Computed values

We ran QSGW with the vertex on h-BN (space group P63/mmc) and found that its fundamental gap from vertex-corrected quasiparticle self-consistent GW is 6.84 eV and its vertex-corrected QSGW direct band gap is 7.32 eV. When it is measured, the band gap is 5.9 eV (hexagonal). When BN (hexagonal layered, P63/mmc) is measured, the smallest direct gap is 6.36 eV (film, 300 K, photocurrent excitation spectroscopy).